Crystal	Symmetry	experimental value	Functional	Enthalpy of formation [eV per atom]
ε-TiO	-	TiO (phase not stated): formation enthalpy -2.693 eV/atom (298 K)	r2SCAN+U	-2.61
beta-brass (CuZn)	Pm-3m	formation enthalpy -23.9 kJ/mol	r2SCAN+D3	-0.11